Q: What does r²SCAN with HSE06 band edges give for a Si self-interstitial (Siᵢ) in Na₂BeSiO₄ in P2₁/c?
A: The unpaired-electron count n_unp at a net charge of +4 is 0.00, the unpaired-electron count n_unp at a net charge of +2 is 0.00, the unpaired-electron count n_unp at a net charge of 0 is 0.00 and the unpaired-electron count n_unp at a net charge of -1 is 1.

Task: estimate the r²SCAN+rVV10 result for Tl3TaSeS3 in R3m.
Answer: volume 28.7 Å³ per atom

Q: What does r²SCAN+U give for YCrNpO6 in P-31c?
A: The energy above the hull (EAH) is 35 meV atom⁻¹ and the ρ is 6.70 g/cc.

Q: What does r²SCAN+rVV10 give for Sr₄GeSe₅ in I4?
A: The effective mass of holes in the a–b plane is 2.2 m0 and the c-axis hole effective mass is 1.3 m0.

Task: estimate the N12 result for Sr₂MgS₂I₂ in I4/mmm.
Answer: mean high-frequency relative permittivity 4.700, zero-frequency electronic refractive index (directional average) 2.168 and Δn (ne − no) 0.028

Q: What does r²SCAN+rVV10 give for C₁₂H₁₀N₂NiO₄ in C2/c?
A: The compression modulus is 13 GPa.

Task: estimate the SevenNet-l3i5 (machine-learned potential) result for Zr₈NiPtGa₂ in P422.
Answer: volume 20.3 Å³ per atom

Task: estimate the rVV10 result for a neutral H monovacancy (VH) (site 1 of 2) in GeSH₂ in Cm (36-atom supercell).
Answer: calculated widest gap in the density of states around EF 0.876 eV and calculated gap between the highest occupied and lowest unoccupied levels 0.364 eV

Q: What does HSE give for LiCu3 in Pmm2 (remark: doubtful)?
A: The Fermi-surface average of vF is 10.09 10⁵ m/s.

Q: What does r²SCAN+rVV10 give for Fr₃PaTe₄ in Cmmm?
A: The DOS-weighted average of E − E_VBM over occupied Te 5p states is -1.45 eV.

Task: estimate the r²SCAN result for Pt₉ZnSn₂ in P4/mmm.
Answer: Pt-5d N(EF) per eV per Pt atom 0.69, Zn-3d N(EF) per eV per Zn atom 0.007, Sn-5s N(EF) per eV per Sn atom 0.048 and Sn-5p N(EF) per eV per Sn atom 0.061

Task: estimate the r²SCAN result for ZrRhIn₅ in P4/mmm.
Answer: phonon energy at which the cumulative resistivity at 77 K reaches 50% of its total 11 meV

Task: estimate the r²SCAN with spin–orbit coupling result for electron transport in Cd₃ZnO₄ in Pmn2₁ (remark: The undoped crystal's own electrons and holes change the coefficient by 10 μV/K or more up to 10¹⁸ per cm³ at 600 K and up to 10¹⁹ at 900 K, and the second set's often at heavier doping and lower temperature too. Those values hang on the gap, and on giving electrons and holes the same relaxation time. r2SCAN usually makes a gap too narrow. HSE06 gives these bands a gap of 1.29 eV).
Answer: highest power factor normalised by the relaxation time at room temperature 1.0 ×10¹⁰ W/(m K² s), highest power factor normalised by the relaxation time at 600 K 3.0 ×10¹⁰ W/(m K² s) and highest power factor normalised by the relaxation time at 900 K 6.0 ×10¹⁰ W/(m K² s)

Q: What does r²SCAN give for BaGeTeO₆ in P312?
A: The energy above the hull (EAH) is 0.0 meV atom⁻¹, the atomization energy per atom is 4.76 eV per atom, the ρ is 5.44 g/cc and the formation energy per atom including spin-orbit coupling is -1.952 eV per atom.

Task: estimate the HSE result for Ba₈Mn₃N₈ in C2/m.
Answer: calculated energy gap for one spin direction 0.60 eV

Q: What does r²SCAN+rVV10 shifted to the HSE06 gap give for K₂Na₂HgSb₂ in R3̄m?
A: The calculated absorption onset relative to the band gap is 0.48 eV, the threshold energy for direct absorption of 10 per micrometer is 2.50 eV, the 589 nm absorption coefficient due to k-conserving transitions is 3.0 per μm and the ideal PCE at 0.5 μm absorber thickness (direct transitions only) is 20.9 %.

Task: estimate the r²SCAN result for RuB₂/β-Ga₂O₃ (010).
Answer: specific interfacial energy 1.84 J m⁻²

Q: What does r²SCAN give for Ni₂CuZn₈ in C2/m?
A: The nickel 3d occupation number per atom is 9.1, the DOS-weighted average of E − EF over occupied Ni 3d states is -1.83 eV, the copper 3d occupation number per atom is 9.8, the DOS-weighted average of E − EF over occupied Cu 3d states is -3.58 eV, the zinc 3d occupation number per atom is 10 and the DOS-weighted average of E − EF over occupied Zn 3d states is -7.86 eV.

Q: What does r²SCAN give for Hg2Al in Cmmm?
A: The mean density of states in a window of roughly ±0.2 eV centred on EF is 0.391 states/eV per atom.

Q: What does r²SCAN give for Mg7InGa5 in Imm2?
A: The compression modulus is 48 GPa.

Experiment gives unstrained MgLa2TiO6 (P21/c) a highest zone-centre phonon of 722.2 cm⁻¹ (powder, Raman).
Task: estimate the r²SCAN+D3(BJ) result for MgLa₂TiO₆ in C2/m (ε_[001] = +2.4%, uniaxial) (remark: without LO-TO splitting).
Answer: highest phonon wavenumber at q = 0 (without LO–TO splitting) 724 1/cm

Q: What does r²SCAN give for Sr₂Au₃Zn₄Al in P4̄m2?
A: The real relative permittivity (n² − k²) at 633 nm is -14 and the absorptive part ε2 of the complex permittivity for 633 nm light is 17.

Q: What does r²SCAN give for rhombohedral chromium sesquiselenide in R3̄?
A: The average on-site IFC (Cr) is 150 N/m and the average on-site IFC (Se) is 123 N/m.

Task: estimate the r²SCAN result for Sr₂AuGa₃Ge₄ in P4̄m2.
Answer: D(EF) with spin-orbit interaction 0.24 per eV per atom